Simulation summary

1. PaCr2Li2O7 (space group Cm): r²SCAN+U computed band gap 0.2 eV
2. Ti7Al (space group P-6m2): r²SCAN computed band gap 0.0 eV
3. Sc2Se (space group P-3m1): HSE06 computed band gap 0.0 eV
4. Rb2Te (space group P63/mmc): HSE06 computed band gap 2.3 eV [observed: Rb2Te (phase not stated): band gap = 3.3 eV]
5. Sr2BiFeO5 (space group Cmc21): HSE06 computed band gap 3.4 eV
6. Pt6Cu3Al (space group P21/m): r²SCAN computed band gap 0.0 eV
7. GaCuMg4 (space group I422): r²SCAN computed band gap 0.0 eV
8. GaCoMn2 (space group F-43m), +1.6% (111) biaxial strain: LAK computed band gap 0.0 eV [observed: unstrained GaCoMn2 (F-43m): band gap = 0 eV (metallic, no gap)]